r²SCAN+D3(BJ) run on Sn3PtS8 (space group R-3m, no. 166), 2D sheet, 1 layer finished: energy of cleavage = 0.29 J/m²
r²SCAN run on Ti2Sn3 (010) surface (space group Cmce, no. 64), outermost layer Sn, subsurface Ti, Sn, Ti, Sn and Sn finished: out-of-plane displacement of outer tin atoms (positive away from the slab centre) = 0.00 angstrom
r²SCAN with HSE06 band edges run on ordered Ge0.75Si0.25O2 (space group P3_221, no. 154), Ge_i center (remark: further charges may be stable) finished: no. of unpaired e⁻ (charge +4) = 0.00, no. of unpaired e⁻ (charge +3) = 1, no. of unpaired e⁻ (charge +2) = 0.00, no. of unpaired e⁻ (charge 0) = 0.00
r²SCAN run on HfZr5N6 (10-1) surface (space group C2/m, no. 12), outermost layer HfZr5N6, subsurface HfZr5N6 finished: half the trace of the surface stress tensor (tensile positive) = 4.1 N/m
r²SCAN run on Sc2Mg2Ir4B (space group I4/mmm, no. 139) finished: unscreened free-electron (Drude) plasma energy = 3.63 eV, smallest principal value of unscreened ħω_p = 2.28 eV, lowest plasmon energy = 15.07 eV, fraction of incident sunlight absorbed by an opaque specimen = 44 %, daylight transmittance of a 10 nm film = 26 %, width of the hyperbolic frequency range = 0.05 eV
r²SCAN+rVV10 with HSE06 band edges run on stannite Cu2ZnSiTe4 (space group I-42m), Si on Zn's site finished: no. of unpaired e⁻ (charge +2) = 0.00, no. of unpaired e⁻ (charge +1) = 1, no. of unpaired e⁻ (charge 0) = 0.00
r²SCAN+rVV10 run on K2Se3 (space group Cmc2_1, no. 36) finished: single-axis rms displacement u_rms (K, 298 K) = 0.156 angstrom, single-axis rms displacement u_rms (Se, 298 K) = 0.140 angstrom
HSE run on K2BiF7 (space group P2_1/c, no. 14) finished: calculated smallest direct gap = 4.82 eV, calculated SOC-corrected band gap = 4.87 eV, density ρ = 4.10 g/cm³, E_hull (compound itself excluded from the hull) = -24 meV per atom
Boltzmann equation in PET-OMat, on a structure that the potential relaxed and DFT didn't run on Y2O3 (space group Ia-3, no. 206), temperature: 300 finished: MLIP-BTE ⟨κ_lat⟩ at room temperature = 11.23 W m-1 K-1, phonon thermal conductivity in the direction of highest conductivity at room temperature from Boltzmann transport calculations with an ML potential = 11.23 W m-1 K-1, κL along the lowest-κ direction at room temperature (MLIP, BTE) = 11.23 W m-1 K-1, κL anisotropy (max/min) at room temperature from the phonon BTE with an ML potential = 1.00, average isotopically pure lattice thermal conductivity at room temperature (BTE, machine-learning potential) = 11.23 W m-1 K-1, mode-averaged relative phonon linewidth ⟨Γ/ω⟩ (MLFF + BTE, 300 K) = 1.60 %; vs lab value: thermal conductivity 12.8 W/(m K) (295 K)
GGA-PBEsol run on Ni3SbI3 (space group Pm, no. 6) finished: lowest zone-center optical phonon frequency (negative if imaginary) = 41.50 cm⁻¹
r²SCAN+rVV10 with HSE06 band edges run on Zr3Sn2Se8 (space group C2/m, no. 12), In_Sn center (remark: further charges may be stable) finished: zero-phonon transition energy for electron capture by the q = 0 defect = 0.50 eV, dFC (electron capture, initial charge state 0) = 0.23 eV, ⟨ħω⟩ (e⁻ capture, initial q = 0) = 18 meV, Huang–Rhys factor S (lower bound, electron capture, q = 0) = 12.5, configuration-coordinate crossing-point barrier for electron capture by the 0 charge state = 0.08 eV, emission peak energy for radiative electron capture in charge state 0 = 0.28 eV
r²SCAN+rVV10 run on NiPS3 (space group C2/m, no. 12) finished: sliding energy barrier = 1.39 meV/Å^2
r²SCAN+SOC run on CrNi6Au (space group P4/mmm, no. 123) finished: spin magnetization μ₀M = 0.32 T
r²SCAN+rVV10 shifted to the HSE06 gap run on CsRb2Ge2Cl7 (space group C2/m, no. 12) finished: calculated offset of the absorption onset above the band gap = 0.00 eV, direct absorption onset at α = 10 μm⁻¹ = 3.22 eV, direct optical absorption coefficient α at λ = 589 nm = 0.00 per μm, photovoltaic efficiency limit of a 0.5 μm film from direct optical transitions = 14.5 %
r²SCAN run on Hf4ZnAlC2 (space group P-6m2, no. 187) finished: Re(ε) at 633 nm = -0.61, dielectric loss factor ε″ at 633 nm wavelength = 12
r²SCAN+U+rVV10 shifted to the HSE06 gap run on TlCeVCl6 (space group P-31c, no. 163) finished: n⊥c (λ = 589 nm) = 1.75, refractive index along the c axis at 589 nm = 1.72
r²SCAN run on B2 RhAl (space group Pm-3m, no. 221), at 600 K finished: frequency below which phonons contribute 50% of κL = 109 cm⁻¹, frequency below which phonons contribute 90% of κL = 196 cm⁻¹
r²SCAN run on Gd7LuO12 (space group I2_12_12_1, no. 24) finished: single-axis rms displacement u_rms (Gd, 0 K) = 0.030 angstrom, single-axis rms displacement u_rms (Lu, 0 K) = 0.029 angstrom, single-axis rms displacement u_rms (O, 0 K) = 0.055 angstrom
GGA-PBEsol run on Fe5Ge (space group P-3m1, no. 164) finished: ρa(300 K) = 26 micro-ohm cm, c-axis resistivity at room temperature = 24 micro-ohm cm
HSE06+D3 run on ZnS (space group P6_222, no. 180) finished: highest zone-centre vibrational wavenumber from HSE06, excluding the LO shift = 351 cm⁻¹, HSE06-calculated scattering efficiency S of the strongest Raman band above 50 cm⁻¹ = 107.4 10⁻⁹ per cm and steradian, HSE06 area fraction of the strongest peak in the Raman spectrum = 49 %, HSE06 Raman efficiency summed over all non-longitudinal modes above 50 cm⁻¹ = 217.8 10⁻⁹ per cm and steradian; vs lab value: ZnS (F-43m): highest zone-centre phonon 277 cm⁻¹ (Raman scattering at room temperature)
r²SCAN run on ZrRhB4 (space group Pbam, no. 55) finished: elastic constant C44 = 106 GPa, elastic constant C55 = 107 GPa, elastic constant C66 = 183 GPa
r²SCAN run on HfNbC2 (space group R-3m, no. 166) finished: elastic constant C11 = 551 GPa, elastic constant C12 = 134 GPa, elastic constant C13 = 156 GPa, elastic constant C33 = 528 GPa, elastic constant C44 = 223 GPa, elastic constant C14 = 26.8 GPa
r²SCAN run on Ba3MgSn2O9 (space group P-3m1, no. 164) finished: average Bader volume of Ba = 21.9 Å3, average Bader volume of Mg = 4.6 Å3, average Bader volume of Sn = 9.5 Å3, average Bader volume of O = 13.6 Å3
vdW-DF-cx run on Sr2Bi2O5 (space group Pnma, no. 62) finished: formation energy per atom = -2.06 eV/atom